DFT results

When AuAgF6 (P312) is calculated with HISS+SOC, the calculated direct gap E$_{g}$,dir is 1.823 eV.
When PdSrBr$_{6}$ (R$\bar{3}$) (under uniaxial strain of +2% in the [1$\bar{1}$00] direction, other dimensions fixed) is calculated with PBEsol, the calculated direct gap E$_{g}$,dir is 0.838 eV.
We ran r2SCAN+D3(BJ) on C6Br3F3 (C2/c) and found that its calculated direct gap E$_{g}$,dir is 3.173 eV.
When ordered Cd$_{0.25}$Hg$_{0.25}$Zn$_{0.5}$Se (I$\bar{4}$) is calculated with HSE06, the calculated direct gap E$_{g}$,dir is 1.359 eV.
In the lab, SiO2 (P42/mnm) shows an optical gap of 8.75 eV (single crystal, 290 K, optical absorption threshold). We ran PBEsol+D3(BJ) on coesite (SiO$_{2}$) and found that its calculated direct gap E$_{g}$,dir is 5.946 eV.
When wolframite-type NbInO$_{4}$ (+3% [100]/[010] shear strain) is calculated with r2SCAN, the calculated direct gap E$_{g}$,dir is 3.914 eV.
When SnZrO$_{4}$ (I$\bar{4}$m2) is calculated with B3PW91, the calculated direct gap E$_{g}$,dir is 5.500 eV.
When C$_{9}$H$_{3}$Cl$_{2}$NO$_{2}$S (C2/c) (pressure: 3 GPa) is calculated with HSE06+D3, the calculated direct gap E$_{g}$,dir is 3.673 eV.